| formula | space group | case | experiment | functional | result |
|---|---|---|---|---|---|
| InNiSb | F-43m, cubic | - | - | MACE-MPA-0 (machine-learned potential) | lowest optical phonon at the zone centre (negative if imaginary) 127.8 cm⁻¹ |
| Ir2AuZn3 | P4/mmm | (110) surface, 6.5 Å film | - | HISS | calculated band gap 0.0 eV |
| Hf₂Ni₄ZnGa | P-3m1, trigonal | (11-20) facet, 10.1-Å-thick slab | - | r2SCAN | work function 4.5 eV |
| beta-lithium phosphate | Pmn2₁, orthorhombic | at T = 300 K | - | r2SCAN | lattice thermal conductivity within one 100 nm grain (a) 10 W/(m K); lattice thermal conductivity within one 100 nm grain (b) 7.7 W/(m K); lattice thermal conductivity within one 100 nm grain (c) 13 W/(m K) |
| SrCaCoF7 | Pnma | - | - | r2SCAN+U | quadrupole coupling size (Ca) 1.66 MHz; highest NQR line (Ca) 0.352 MHz; field gradient Vzz (Co) 19.8 ×10²¹ V/m²; field gradient's asymmetry (Co) 0.04; quadrupole coupling size (Co) 201 MHz; highest NQR line (Co) 43.1 MHz |
| Ti3Se4 | P63/m | (12-31) surface | - | r2SCAN | surface energy 0.7 J/m2 |
| BaTaSbO₆ | P-31c, trigonal | p-type carriers | - | HSE06 + spin-orbit coupling | Seebeck coefficient at 600 K (doping 1e+18 per cm³) 775 μV/K; Seebeck coefficient at 600 K (doping 1e+19 per cm³) 577 μV/K; Seebeck coefficient at 600 K (doping 1e+20 per cm³) 381 μV/K; Seebeck coefficient at 600 K (doping 1e+21 per cm³) 198 μV/K |
| Hf₅ZnIn₄ | P4/mmm, tetragonal | - | - | r2SCAN | resistivity times mean free path along worst axis 32.9 ×10⁻¹⁶ Ω m² |
| TlCuThSe₃ | Cmcm, orthorhombic | Sm atom occupying a Th lattice site, Δμ at the growth limit of lowest defect ΔHf | - | r2SCAN+rVV10 with HSE06 band edges | formation energy with Fermi level in mid gap -0.31 eV |
| CrFeIr | P-6m2, hexagonal | - | - | r2SCAN | permittivity at 633 nm (ε1) 9.3; permittivity at 633 nm (ε2) 37 |
| orthorhombic yttrium manganite | - | element: O, face: (1 2 1) | - | r2SCAN | energy of a vacancy of O in a face 3.02 eV |
| In6S7 | P21/m | - | volume = 22.86 Å³/atom (diffraction) | vdW-DF-cx | volume 23 Å³/atom |